{"formula": "Mg2B24C", "sg": "P-4n2", "xc": "DFT (r2SCAN)", "percent expansion of the a axis for 1% volume expansion": 0.33, "axial strain εc (%) at a volume strain of 1%": 0.35}
{"formula": "SnPtMg4", "sg": "C2/c", "xc": "DFT (r2SCAN)", "ρλ figure of merit along the worst transport axis [×10⁻¹⁶ Ω m²]": 28.3}
{"formula": "NiV3", "sg": "Pm-3n", "xc": "OFR2", "average DOS within approximately ±0.4 eV of the Fermi level [states/eV per atom]": 1.295}
{"formula": "ZnMgSe2", "sg": "R-3m", "xc": "DFT-PBEsol", "bulk modulus B0 [GPa]": 73}
{"formula": "Be2Cu2O5", "sg": "P-3m1", "xc": "DFT (r2SCAN)", "cell volume per atom [Å³/atom]": 8.5}
{"formula": "Al4SiC4", "sg": "P6_3mc", "case": "silicon-on-aluminum antisite defect (Si_Al), position 2a, x/a = 0, y/b = 0, z/c = 0", "xc": "hybrid DFT (HSE06)", "remark": "further charges may be stable", "trap level Et − Ev (+/0) [eV]": 1.91, "trap depth Ec − Et (+/0) [eV]": 0.02}
{"formula": "corundum aluminium oxide", "case": "V_O-mediated C_O diffusion, neutral", "xc": "hybrid DFT (HSE06)", "remark": "this method missed its lab check", "activation energy for 3D migration [eV]": 2.88}
{"formula": "zincite (zinc(II) oxide)", "measured": "density = 5606 kg/m³ (hexagonal, 293 K), cohesive energy = 3.8 eV per atom (heat of atomization, solid oxide)", "xc": "DFT (r2SCAN)", "ρ [g/cm^3]": 5.70, "energy relative to the most stable decomposition products [meV per atom]": -968, "atomization energy per atom [eV per atom]": 3.77}
{"formula": "amorphous Ta58Si25Hf17 oxide", "xc": "r2SCAN+rVV10", "remark": "a learned potential made the glass", "electronic dielectric constant": 3.50, "static dielectric constant": 12.9}
{"formula": "Pd6TiCa", "sg": "P4/mmm", "xc": "DFT (r2SCAN)", "modulus of rigidity (G) [GPa]": 50.6, "tensile modulus [GPa]": 135, "Poisson ratio": 0.34, "ρ [g/cm^3]": 9.47, "inverse volume compressibility [GPa]": 138, "universal anisotropic index": 1.1}
{"formula": "Mo4AmCeLi2O16", "sg": "P-4", "xc": "hybrid DFT (HSE06)", "highest Am on-site moment magnitude within atom-centered spheres [μB]": 5.50, "highest Ce on-site moment magnitude within atom-centered spheres [μB]": 0.95}
{"formula": "Nb3Ga2C", "sg": "P4132", "case": "(001) surface, 7.0 Å film", "xc": "SOGGA", "WF [eV]": 3.85}
{"formula": "C9H13CuN4S4", "sg": "P-1", "xc": "r2SCAN+rVV10", "1s orbital population per H atom (occupied states)": 0.6, "mean energy of the filled hydrogen 1s states measured from the valence band edge [eV]": -5.62, "3p orbital population per S atom (occupied states)": 4.0, "mean energy of the filled sulfur 3p states measured from the valence band edge [eV]": -3.20}
{"formula": "Zn2AgPd(110) surface", "sg": "Fm-3m", "case": "4.3 Å thick layer", "xc": "hybrid DFT (HSE06)", "WF [eV]": 4.10}
{"formula": "InSrBa", "sg": "Pnma", "xc": "DFT (r2SCAN)", "mean Ba Bader volume [Å3]": 35.1, "mean Sr Bader volume [Å3]": 27.2, "mean In Bader volume [Å3]": 63.9}
{"formula": "MnBaAs", "sg": "P4/nmm", "xc": "DFT (r2SCAN)", "remark": "doubtful: it relaxed to a cell whose proportions differ from the given one's by over 8%", "lowest zone-center optical phonon frequency (negative if imaginary) [cm-1]": 56.42}
{"formula": "Zn0.4375Hg0.5625Te/MgTe0.75Se0.25 heterostructure grown on GaSb(001)", "xc": "HSE06 + spin-orbit coupling", "ΔEc (MgTe0.75Se0.25 relative to Zn0.4375Hg0.5625Te) [eV]": 1.15, "ΔEv (Zn0.4375Hg0.5625Te relative to MgTe0.75Se0.25) [eV]": 1.07, "theoretical Eg(Hg0.5625Zn0.4375Te) [eV]": 0.539, "theoretical Eg(MgSe0.25Te0.75) [eV]": 2.76}
{"formula": "alpha-diplatinum silicide", "case": "under uniaxial strain of +2% in the [001] direction, other dimensions fixed", "measured": "Pt2Si (I4/mmm): resistivity = 35.2 μΩ cm (film, 295 K, four-point probe)", "xc": "DFT-PBEsol", "lowest zone-center optical phonon frequency (negative if imaginary) [cm-1]": 123.6, "ρph(300 K) in the ab plane [μΩ-cm]": 4.911, "ρph(300 K) along c [μΩ-cm]": 3.557, "e-ph coupling constant": 0.251, "electron mean free path λ (300 K) [nm]": 33.46}
{"formula": "In6P4AsSb", "sg": "P3m1", "xc": "DFT (r2SCAN)", "cell volume per atom [Å³/atom]": 27.7}
{"formula": "CoCa6N5", "sg": "P6_3/mcm", "xc": "hybrid DFT (HSE06)", "ε_inf": 5.14, "index of refraction (n)": 2.27, "n_max − n_min": 0.218, "below-bandgap Fresnel reflectance": 0.150, "high-frequency polarizability α∞ [Å³ per formula unit]": 28.1}
{"formula": "Rb3TcN3", "sg": "P21/c", "xc": "DFT (r2SCAN)", "E_hull [meV per atom]": 0.0, "atomization energy per atom [eV per atom]": 3.61, "ρ [g/cm^3]": 4.32}
{"formula": "Al4Zn2Y3", "sg": "C2/m", "xc": "DFT (r2SCAN)", "4d orbital population per Y atom (occupied states)": 2.4, "occupied Y 4d band center relative to the Fermi level [eV]": -1.92, "3d orbital population per Zn atom (occupied states)": 9.9, "occupied Zn 3d band center relative to the Fermi level [eV]": -7.40, "3p orbital population per Al atom (occupied states)": 2.5, "occupied Al 3p band center relative to the Fermi level [eV]": -2.42}
{"formula": "Hf4CNS2", "sg": "P-3m1", "xc": "DFT (r2SCAN)", "PDOS(EF) of hafnium 5d orbitals per eV per atom of Hf": 0.55, "PDOS(EF) of carbon 2p orbitals per eV per atom of C": 0.056, "PDOS(EF) of nitrogen 2p orbitals per eV per atom of N": 0.075, "PDOS(EF) of sulfur 3p orbitals per eV per atom of S": 0.064}
{"formula": "Y3Pt2Ga4", "sg": "C2/m", "xc": "DFT (r2SCAN)", "CIELAB lightness L*": 78, "CIE 1976 a* coordinate": 1, "b* (CIELAB color)": 6, "CIE 1976 a,b chroma": 6}